Calculated properties

| Crystal | Space group | Theory | Result | expt. |
|---|---|---|---|---|
| L1₀-ordered AgAu | - | DFT-r2SCAN | bare intraband plasma frequency ħω_p 8.74 eV; smallest principal Drude plasma energy ħω_p 8.38 eV; negative of the ratio of the real to the imaginary part of the permittivity at 633 nm 6.6; solar absorptance of an opaque sample 16 %; visible light transmission (VLT) through a 10 nm film 63 %; mean imaginary dielectric constant ε₂ due to interband transitions at wavelengths of 800 to 2500 nm 7.6 | Au0.5Ag0.5 (alloy, Fm-3m): plasma energy = 9.02 eV (film, Drude term of a Drude plus two-critical-point model) |
| Y$_2$Pd$_4$InAl | No. 164 | DFT-r2SCAN | bare intraband plasma frequency ħω_p 5.11 eV; smallest principal Drude plasma energy ħω_p 4.02 eV; position of the lowest plasmon resonance 12.21 eV; negative of the ratio of the real to the imaginary part of the permittivity at 633 nm 0.78; solar absorptance of an opaque sample 36 %; visible light transmission (VLT) through a 10 nm film 51 % | - |
| La2Pt4Ga3 | Cmce | DFT-r2SCAN | bare intraband plasma frequency ħω_p 2.89 eV; smallest principal Drude plasma energy ħω_p 2.53 eV; position of the lowest plasmon resonance 13.74 eV; negative of the ratio of the real to the imaginary part of the permittivity at 633 nm 0.06; solar absorptance of an opaque sample 42 %; visible light transmission (VLT) through a 10 nm film 29 % | - |
| Ba$_2$PtCu$_6$Ga | No. 166 | DFT-r2SCAN | bare intraband plasma frequency ħω_p 3.27 eV; smallest principal Drude plasma energy ħω_p 3.22 eV; position of the lowest plasmon resonance 10.20 eV; negative of the ratio of the real to the imaginary part of the permittivity at 633 nm 0.39; solar absorptance of an opaque sample 43 %; visible light transmission (VLT) through a 10 nm film 31 % | - |
| BaGe$_3$ | No. 139 | DFT-r2SCAN | bare intraband plasma frequency ħω_p 4.48 eV; smallest principal Drude plasma energy ħω_p 2.02 eV; position of the lowest plasmon resonance 12.56 eV; negative of the ratio of the real to the imaginary part of the permittivity at 633 nm 0.15; solar absorptance of an opaque sample 38 % | - |
| NbSn2 | Fddd | DFT-r2SCAN | bare intraband plasma frequency ħω_p 3.27 eV; smallest principal Drude plasma energy ħω_p 2.98 eV; position of the lowest plasmon resonance 16.41 eV; solar absorptance of an opaque sample 45 %; visible light transmission (VLT) through a 10 nm film 22 %; hyperbolic bandwidth 0.00 eV | - |
| Ba$_3$Gd$_2$O$_7$ | No. 139 | DFT-r2SCAN | bare intraband plasma frequency ħω_p 2.62 eV; smallest principal Drude plasma energy ħω_p 0.04 eV; position of the lowest plasmon resonance 1.71 eV; interband absorption onset energy 0.80 eV; width of the transparent window on the high-energy side of the plasmon 3.57 eV; negative of the ratio of the real to the imaginary part of the permittivity at 633 nm 0.80 | - |
| Y$_3$Mg$_3$PdSi$_2$ | No. 189 | DFT-r2SCAN | bare intraband plasma frequency ħω_p 2.49 eV; smallest principal Drude plasma energy ħω_p 1.76 eV; position of the lowest plasmon resonance 13.51 eV; solar absorptance of an opaque sample 49 %; visible light transmission (VLT) through a 10 nm film 24 %; hyperbolic bandwidth 0.00 eV | - |
| Hf$_7$As$_2$P$_2$ | No. 44 | DFT-r2SCAN | bare intraband plasma frequency ħω_p 2.72 eV; smallest principal Drude plasma energy ħω_p 2.05 eV; position of the lowest plasmon resonance 19.41 eV; solar absorptance of an opaque sample 48 %; visible light transmission (VLT) through a 10 nm film 26 %; hyperbolic bandwidth 0.00 eV | - |
| Ag$_2$SbS$_3$ | No. 71 | DFT-r2SCAN | bare intraband plasma frequency ħω_p 3.64 eV; smallest principal Drude plasma energy ħω_p 2.42 eV; position of the lowest plasmon resonance 17.54 eV; solar absorptance of an opaque sample 56 %; visible light transmission (VLT) through a 10 nm film 48 %; hyperbolic bandwidth 0.00 eV | - |
| Mg$_8$PtGa$_2$ | No. 12 | DFT-r2SCAN | bare intraband plasma frequency ħω_p 5.02 eV; smallest principal Drude plasma energy ħω_p 4.49 eV; position of the lowest plasmon resonance 12.50 eV; negative of the ratio of the real to the imaginary part of the permittivity at 633 nm 0.48; solar absorptance of an opaque sample 29 %; visible light transmission (VLT) through a 10 nm film 14 % | - |
| MgPd$_3$Zn$_3$ | No. 166 | DFT-r2SCAN | bare intraband plasma frequency ħω_p 5.44 eV; smallest principal Drude plasma energy ħω_p 5.31 eV; negative of the ratio of the real to the imaginary part of the permittivity at 633 nm 1.4; solar absorptance of an opaque sample 28 %; visible light transmission (VLT) through a 10 nm film 43 %; hyperbolic bandwidth 0.00 eV | - |